DFT results

Crystal, Space group, System, lab value, Functional, Result
BaBeAlI7, No. 1, -, -, HSE06, calculated direct gap E_g^dir 4.01 eV; calculated band-gap energy (incl. SOC) 3.84 eV
tetragonal GeO2, -, +3.38% shear strain between [110] and [001], -, PET-OMat-S (machine-learned potential), minimum optical phonon frequency ω_min at the Γ point (imaginary modes negative) 103.9 cm^-1
LaTc4O12, No. 229, -, -, r2SCAN, magnetic moment 0.00 μ_B/atom
SrSnAs, No. 129, -, -, r2SCAN, calculated band gap E_g 0.00 eV
Li3Sn, No. 225, -, -, r2SCAN, cell volume per atom 17.7 Å3/atom
rock-salt TiC, -, -, "resistivity 52 μΩ cm (NaCl type, 298 K)", r2SCAN, ρ(300 K) 11.8 uOhm cm
AlTiO3I, No. 148, -, -, r2SCAN, energy above the convex hull of competing phases 109 meV per atom
Sn2P2S6, Cmc21, -, Sn2P2S6 (P21/c): volume 22.66 Å³/atom (diffraction), r2SCAN+rVV10, cell volume per atom 25.5 Å3/atom